First-principles data

rev-vdW-DF2 gives S (C2/c, no. 15) an average volume per atom of 24.4 Å³/atom. When S (C2/c) is measured, the volume is 24.55 Å³/atom (163 K, diffraction).
rVV10 gives GeNbS6Zr (P3m1, no. 156) an elastic modulus C33 of 46.19 GPa, an elastic modulus C44 of 11.58 GPa and a Poisson's ratio (Voigt–Reuss–Hill average) of 0.251.
r2SCAN gives B5La2Os2Re (C2, no. 5) an interband ε2 at 0.5 eV of 23, an interband ε2 at 0.75 eV of 24, an interband ε2 at 1 eV of 19, an interband ε2 at 1.25 eV of 19, an interband ε2 at 1.5 eV of 20 and an interband ε2 at 2 eV of 17.
r2SCAN gives Fe3Ir4Ni (I4/mmm, no. 139) a plasma frequency of 4.00 eV, an rms electron group velocity at EF of 3.85 ×10⁵ m/s, a ρ0 × λ of 13.2 ×10⁻¹⁶ Ω m², a minimum plasma frequency of 3.68 eV, a maximum plasma energy ħω_p of 4.16 eV and a ρλ product along the best axis of 12.2 ×10⁻¹⁶ Ω m².
HSE06 predicts that Cs2InGaSe4 (C2) has a computed VBM–CBM gap of 3.20 eV.
r2SCAN predicts that Ge3Ni4Sn (Imm2, no. 44) has a total magnetic moment per atom of 0.00 Bohr magnetons per atom.
r²SCAN + spin-orbit coupling predicts that MoNiP8 (P-31c, no. 163) (remark: The undoped crystal's own electrons and holes change the coefficient by 10 μV/K or more up to 10²¹ per cm³ at 300 K, up to 10²¹ at 600 K and up to 10²¹ at 900 K, and the second set's often at heavier doping and lower temperature too. Those values hang on the overlap, and on giving electrons and holes the same relaxation time. r2SCAN can close a real gap. HSE06 gives these bands no gap) has a 300 K thermoelectric power (TEP) without doping of 10 uV/K, a 600 K thermoelectric power (TEP) without doping of 9 uV/K and a 900 K thermoelectric power (TEP) without doping of 15 uV/K.
HSE06, on the structure from r²SCAN+U, of the electrons alone, at long wavelengths predicts that InO8V3 (P1, no. 1) has a birefringence Δn of 0.186 and an optical refractive index of 2.227.
r²SCANh, of the electrons alone, at long wavelengths predicts that Al9C10Mg5Y (P1, no. 1) has an optical refractive index of 2.762 and a birefringence Δn of 0.234.
r²SCAN+rVV10 predicts that C12H8CuN10 (P21/c, no. 14) has a computed smallest direct gap of 1.75 eV.
r2SCAN predicts that ZnGeAs2 (P-4m2) has a DOS(EF) of 0.024 per eV per atom.
r²SCAN+rVV10 gives Cs3Tl2Br7 (I4/mmm) an interband ε2 at 3 eV of 1.2 and an interband ε2 at 5 eV of 0.82.
r²SCAN+rVV10 predicts that LaMo6Te8 (R-3, no. 148) has a density of states at the Fermi level with spin-orbit coupling of 0.57 per eV per atom.
r²SCAN + spin-orbit coupling gives BeLiP (P4/nmm, no. 129) a Seebeck coefficient at zero doping and 900 K with 1/τ(E) ∝ DOS(E) of -694 uV/K.
PBEsol predicts that YSc2Ga3N6 (Cm) has an average electron effective mass of 0.44 m₀.
r2SCAN predicts that Cl2ErO3RbSe (P21/c, no. 14) has a mean net atomic charge of Rb from Bader analysis of 0.89 e, a mean net atomic charge of Er from Bader analysis of 2.24 e, a mean net atomic charge of Se from Bader analysis of 2.10 e, a mean net atomic charge of Cl from Bader analysis of -0.79 e and a mean net atomic charge of O from Bader analysis of -1.22 e.
r2SCAN predicts that Ni2Y5 (C2/c, no. 15) has a stiffness coefficient c11 of 78.8 GPa, a stiffness coefficient c12 of 42.6 GPa, a stiffness coefficient c13 of 34.6 GPa, a stiffness coefficient c22 of 85.8 GPa, a stiffness coefficient c23 of 43.2 GPa and a stiffness coefficient c33 of 90.5 GPa.
r²SCAN+rVV10 with dielectric-dependent hybrid r²SCAN band edges predicts that P-4m2 Ga2AsP(100) [zincblende (110)] deposited on F-43m GaP(110) (remark: not checked against measurements) has a valence band offset Ev(Ga2AsP) − Ev(GaP) of 0.36 eV and a conduction band offset Ec(Ga2AsP) − Ec(GaP) of -0.10 eV.
HSE06 gives fresnoite-type Ba2Ge2O8Ti(110) surface (P4bm, no. 100) (half a layer of O termination above Ti2O2, from the bulk band edges) a surface ionization energy of 8.62 eV.
r2SCAN gives CoCsHfS3 (P21/m, no. 11) a ΔE_hull of 0.0 meV atom⁻¹, a cohesive energy (E_coh) of 4.88 eV/atom, a theoretical density of 5.26 g cm⁻³ and an energy of formation including the spin-orbit interaction of -1.436 eV/atom.
r²SCAN+U+rVV10 gives Ag5Cl8Mn (I-4, no. 82) a DOS(EF) of 0.53 per eV per atom.
r²SCAN+rVV10 and r²SCAN gives AlBi3S6 (Cmc21, no. 36) an electron Fröhlich parameter αe of 1.17, a polaron binding energy for electrons of 32 meV, a m*_pol (electron) of 0.50 m₀ and an average LO phonon energy of 26 meV.
r²SCAN+U+rVV10 predicts that BaCl4HgMn (P21/m, no. 11) has a ΔE_hull of 145 meV atom⁻¹, a theoretical density of 4.27 g cm⁻³ and an energy of formation including the spin-orbit interaction of -1.810 eV/atom.
PET-MAD-S 1.6+D3(BJ) (machine-learned potential) gives Na4Be4As3P (Imm2) a polycrystalline transverse sound velocity of 3.652 km/s and a Debye temperature from elastic wave velocities of 459.5 K.